DFT results

Formula & Symmetry & Method & Average volume per atom [A^3/atom] & measured \\
\hline
cubic hafnium(IV) nitride & - & hybrid DFT (HSE06) & 10.7 & volume = 10.75 Å³/atom (diffraction) \\
Zr$_2$ScC$_3$ & P-3m1, #164 & DFT (r2SCAN) & 13.0 & - \\
body-centered cubic sodium & - & DFT (r2SCAN) & 37.7 & volume = 37.98 Å³/atom (78 K, diffraction) \\
CrVB$_4$ & R-3m, #166 & DFT (r2SCAN) & 7.8 & - \\
Ge3Si & P3m1 & PBE+D3(BJ) & 22.2 & - \\
magnesium indium sulfide (MgIn$_2$S$_4$) & P3m1, #156 & r2SCAN+rVV10 & 23.7 & MgIn2S4 (Fd-3m): volume = 21.80 Å³/atom (diffraction) \\
Pt$_2$Y & Fd-3m, #227 & SevenNet-0 (machine-learned potential) & 19.1 & volume = 18.34 Å³/atom (diffraction) \\
A-type Y2O3 & P-3m1 & DFT (r2SCAN) & 13.5 & Y2O3 (Ia-3): volume = 14.87 Å³/atom (diffraction) \\